Crystal	Space group	Case	Theory	Remark	Result	lab value
ScSeCl	Pmmn	-	HSE06+BSE	-	binding energy Eb of the lowest-energy direct exciton 0.374 eV	-
Tl2MnF5·H2O	Cmcm	-	r2SCAN+U+rVV10	-	EFG Vzz (O) -12.4 ×10²¹ V/m²; η of the EFG at O 0.91; O quadrupolar coupling magnitude 7.67 MHz; highest pure quadrupole resonance frequency of oxygen 2.06 MHz; EFG Vzz (H) 3.50 ×10²¹ V/m²; η of the EFG at H 0.11	-
CaMg5Pt2	Immm	-	r2SCAN	-	average Bader volume per Ca atom 16.0 Å³; average Bader volume per Mg atom 9.9 Å³; average Bader volume per Pt atom 53.6 Å³	-
RuBi3	Im-3	-	r2SCAN	-	volume per atom 28.6 Å3/atom	-
RbScSnCl6	P312	-	r2SCAN+rVV10	-	calculated lowest direct bandgap including spin-orbit interaction 3.25 eV	-
Sc4Te3Se	Cmmm	-	r2SCAN	-	absorption cross section per particle volume (C_abs/V) for a small sphere immersed in water, 400 to 700 nm 20 μm²/μm³; absorption cross section per particle volume (C_abs/V) for a small sphere immersed in water, 700 to 1350 nm 12 μm²/μm³	-
Ba2CaYCo8O14	P1	-	HSE06	-	calculated direct gap Eg^dir 2.08 eV	-
C10H18O2	C2	-	r2SCAN+SOC	-	spin-splitting energy ΔE (VB) 0.00 meV; spin splitting of the conduction band 0.00 meV	-
MnRh3S4	P-43m	-	r2SCAN	-	net magnetization 0.00 μ_B/atom	-
Ca3Al3NbSi2O14	P321	-	r2SCAN	-	high-frequency edge of the phonon DOS 1053 cm^-1; highest LO phonon frequency at Γ 1053 cm^-1; average phonon frequency 443 cm^-1; Debye temperature from the mean lattice vibrational frequency 850 K; largest phonon band gap 23 cm^-1; ZPVE 82.4 meV/atom	-
Mg3Pd2Ag2	C2/m	-	r2SCAN	-	EFG Vzz (Pd) -4.01 ×10²¹ V/m²; η of the EFG at Pd 0.30; Pd quadrupolar coupling magnitude 63.9 MHz; highest pure quadrupole resonance frequency of palladium 18.8 MHz; EFG Vzz (Ag) -2.29 ×10²¹ V/m²; η of the EFG at Ag 0.38	-
Ba2Mg3F10	C2/m	-	r2SCAN	-	clamped-ion dielectric permittivity ε(∞) 2.24; phonon contribution to the static permittivity 7.48; refr. index 1.50; double refraction 0.012; reflectance in the transparent region below the gap 0.039; electronic polarizability 13.8 Å³ per formula unit	-
Tl2CuAsCl6	Fm-3m	-	r2SCAN	-	formation energy from the elements -0.91 eV per atom	-
yttrium cyanamide	R-3c	-	Boltzmann equation in r2SCAN	-	proportion of κL due to wave-like phonon tunnelling at 300 K (Boltzmann equation, r2SCAN) 11.56 %; max/min LTC anisotropy at 300 K (DFT-r2SCAN + BTE) 1.59; lattice contribution to the thermal conductivity along the least conducting axis at 300 K, calculated by solving the BTE with the r²SCAN functional 2.46 W/mK; average phonon broadening relative to mode frequency at 300 K from the BTE with the r2SCAN functional 3.28 %; lattice thermal conductivity (κxx + κyy + κzz)/3 at 300 K in r2SCAN 2.95 W/mK	-
Th3Sb2N2	C2/m	-	r2SCAN	-	Sb 5p orbital occupancy per atom 3.7; Sb 5p-band center vs. VBM (occupied states) -1.97 eV; N 2p orbital occupancy per atom 3.8; N 2p-band center vs. VBM (occupied states) -3.36 eV	-
AlB2N3	P3m1	-	PBEsol	-	volume per atom 7.4 Å3/atom	-
Mg2Pt2Sn	Immm	-	r2SCAN	-	calculated energy band gap 0.00 eV	-
YMn2O6	P-31m	-	r2SCAN	-	formation energy from the elements -2.45 eV per atom	-
Bi2MnCl8	C2/m	-	r2SCAN+U+rVV10	-	EFG Vzz (Bi) 11.6 ×10²¹ V/m²; η of the EFG at Bi 0.62; Bi quadrupolar coupling magnitude 119 MHz; highest pure quadrupole resonance frequency of bismuth 19.2 MHz; EFG Vzz (Mn) 2.03 ×10²¹ V/m²; η of the EFG at Mn 0.21	-
LaPtZn2Si	Imm2	-	r2SCAN	-	DOS at EF 0.47 per eV per atom	-
Ni8Pt2Sb	C2/m	-	r2SCAN	-	saturation magnetic polarisation Js 0.39 T; spin polarization P at the Fermi energy -62 %	-
HgAl2SiO6	C2	-	HSE06	-	Heyd–Scuseria–Ernzerhof (HSE06) bulk modulus B 135 GPa; shear modulus (HSE06) 66 GPa; E (HSE06) 169 GPa	-
face-centered cubic palladium	-	-	r2SCAN	-	high-frequency edge of the phonon DOS 221 cm^-1; average phonon frequency 140 cm^-1; Debye temperature from the mean lattice vibrational frequency 268 K; largest phonon band gap 0 cm^-1; ZPVE 26.0 meV/atom; specific heat at constant volume at 298 K 0.225 J/(g K)	Debye temperature 271 K (calorimetric, low-temperature limit)
Tutton salt Cs2Mn(SO4)2·6H2O	-	-	r2SCAN+U	-	paramagnetic Curie–Weiss temperature 0.15 K	-
Mn2Co2Al7	C2/m	+2% biaxial strain in the (001) plane, other dimensions held	PBEsol	doubtful: this method may have relaxed the cell to another structure than the given one	net magnetization 0.04 μ_B/atom	-
CsRb4I5	Immm	-	PET-OMat-S (machine-learned potential)	-	B0 9 GPa	-
Cu(SO4)2	C2/m	-	r2SCAN+rVV10	-	volume per atom 12.6 Å3/atom	-
ScNiBi(110) (F-43m)/BN(0001) (P6_3/mmc) stack	-	-	r2SCAN+rVV10	-	interface separation energy 0.34 J m⁻²; d_min (film–substrate) 3.50 Å; interfacial dipole energy 0.59 eV	-
Sn2Cd3Hg3Se2Te6	P1	-	MACE-MPA-0 (machine-learned potential)	-	min. optical phonon freq. at Γ (imag. as negative) 15.17 cm^-1	-
indium orthoniobate	P2/c	-	PBE+D3	-	B0 167 GPa	bulk modulus 179 GPa (powder, synchrotron X-ray diffraction under pressure)
BaSrMgGa	F-43m	-	r2SCAN	-	shear modulus of elasticity 14.2 GPa; Young modulus 35.3 GPa; negative ratio of transverse to axial strain 0.24; crystallographic density Dx 3.81 g cm⁻³; bulk modulus (K) 22.9 GPa; universal elastic anisotropy index 1.5	-
BeInF3	Pnma	-	r2SCAN+SOC	-	spin-splitting energy ΔE (VB) 0.00 meV; coefficient α of the SOC-induced valence-band spin splitting 0.00 eV Å; spin splitting of the conduction band 0.00 meV; spin-splitting parameter α of the conduction band 0.00 eV Å	-